compound; space group; system; method; result; measured
rhombohedral KIO3; -; -; hybrid DFT (HSE06); "calculated minimum direct energy gap 3.63 eV; calculated band gap with SOC 3.39 eV; calculated smallest same-k valence-to-conduction gap with SOC 3.39 eV"; KIO3 (P1): optical gap = 4.02 eV (single crystal, 298 K, optical absorption edge)
monoclinic Tl3Y2SbSe6; C2/m; -; r2SCAN+rVV10; "calculated minimum direct energy gap 1.42 eV; calculated band gap with SOC 0.65 eV"; -
orthorhombic MgZnBeO3; Pbca; -; DFT (r2SCAN); calculated minimum direct energy gap 3.53 eV; -
alpha-Cd3P2; -; on the r2SCAN structure; PBE0; calculated minimum direct energy gap 1.27 eV; band gap = 0.5 eV
tetragonal MgGaAlS4; I-4; -; hybrid DFT (HSE06); calculated minimum direct energy gap 4.26 eV; -
Tl2CuBrCl3; Immm; -; hybrid DFT (HSE06); calculated minimum direct energy gap 0.72 eV; -
monoclinic CuCd2InSe4; Cm; -; hybrid DFT (HSE06); "calculated minimum direct energy gap 0.70 eV; calculated band gap with SOC 0.66 eV"; CuCd2InSe4 (alloy, F-43m): band gap = 1.05 eV
rhombohedral CoMnO3; R-3; -; hybrid DFT (HSE06); calculated minimum direct energy gap 2.35 eV; -
rhombohedral MgNi3O7; R-3; -; r2SCAN+U; calculated minimum direct energy gap 1.71 eV; -
monoclinic RbMnTiCl6; C2/c; -; hybrid DFT (HSE06); calculated minimum direct energy gap 2.74 eV; -
rhombohedral Tl8USe6; R-3; -; r2SCAN+rVV10; "calculated minimum direct energy gap 0.92 eV; calculated band gap with SOC 0.65 eV"; -
triclinic Ga2Si4O11; P1; -; r2SCAN+rVV10; calculated minimum direct energy gap 4.47 eV; -
orthorhombic C8N2F4; P212121; -; hybrid DFT (HSE06); calculated minimum direct energy gap 4.21 eV; -
pyrite-type ZnSe2; -; -; GW (G₀W₀@r2SCAN); "calculated minimum direct energy gap 2.04 eV; QP renormalization factor Z_VBM 0.77; QP weight at the CBM 0.78; calculated band gap with SOC 1.72 eV; calculated smallest same-k valence-to-conduction gap with SOC 2.03 eV"; -
triclinic FeTa3N6; P-1; -; DFT (r2SCAN); calculated minimum direct energy gap 0.57 eV; -
orthorhombic Al2AmS4; Cccm; -; DFT (r2SCAN); "calculated minimum direct energy gap 1.06 eV; calculated band gap with SOC 0.44 eV"; -
CsUO2(SeO3)Cl; P21/c; -; hybrid DFT (HSE06); "calculated minimum direct energy gap 4.10 eV; calculated band gap with SOC 3.85 eV; calculated smallest same-k valence-to-conduction gap with SOC 3.88 eV"; -
triclinic BaV2O2F8; P-1; -; GW (G₀W₀@r2SCAN); "calculated minimum direct energy gap 6.67 eV; QP renormalization factor Z_VBM 0.76; QP weight at the CBM 0.76; calculated band gap with SOC 6.66 eV; calculated smallest same-k valence-to-conduction gap with SOC 6.66 eV"; -
cubic LiAc3GeTe3; I4132; -; hybrid DFT (HSE06); calculated minimum direct energy gap 0.63 eV; -
cubic Ba3Al2O5Cl2; I213; -; hybrid DFT (HSE06); "calculated minimum direct energy gap 5.87 eV; calculated band gap with SOC 5.85 eV"; -
triclinic Mo2O2(PO4)(P2O7); P-1; -; hybrid DFT (HSE06); calculated minimum direct energy gap 1.06 eV; -
hexagonal Al5C3N; P63/mmc; -; hybrid DFT (HSE06); "calculated minimum direct energy gap 3.08 eV; mass density 3.09 g/cc; energy relative to the most stable decomposition products 45 meV per atom"; Al5C3N (P63mc): density = 3.039 g/cm³ (X-ray density, X-ray diffraction)
monoclinic BaTi(AsO4)2; C2/m; -; hybrid DFT (HSE06); "calculated minimum direct energy gap 4.38 eV; calculated band gap with SOC 4.35 eV"; -
NaGaSiO4; R3; -; hybrid DFT (HSE06); "calculated minimum direct energy gap 5.94 eV; calculated band gap with SOC 5.92 eV"; -
Rb2PtTe2; Immm; -; hybrid DFT (HSE06); "calculated minimum direct energy gap 2.29 eV; calculated band gap with SOC 1.57 eV; calculated smallest same-k valence-to-conduction gap with SOC 2.16 eV"; -
monoclinic Na3Ca2OsO6; C2/m; -; hybrid DFT (HSE06); calculated minimum direct energy gap 3.00 eV; -
monoclinic NaCrP2S7; C2; -; hybrid DFT (HSE06); calculated minimum direct energy gap 3.05 eV; -
tetragonal Ba3Bi2O6; I4/mmm; -; GW (G₀W₀@r2SCAN); "calculated minimum direct energy gap 2.08 eV; QP renormalization factor Z_VBM 0.77; QP weight at the CBM 0.80; calculated band gap with SOC 1.42 eV; calculated smallest same-k valence-to-conduction gap with SOC 1.74 eV"; -
trigonal NaLuF4; P3; -; hybrid DFT (HSE06); calculated minimum direct energy gap 9.80 eV; -
orthorhombic Zn3(PO4)2; Cmce; -; hybrid DFT (HSE06); calculated minimum direct energy gap 5.25 eV; -
rhombohedral C12H18; R-3; -; hybrid DFT (HSE06); "calculated minimum direct energy gap 4.97 eV; calculated band gap with SOC 4.94 eV"; -
hexagonal La2OSeF2; P63/m; -; DFT (r2SCAN); calculated minimum direct energy gap 2.98 eV; -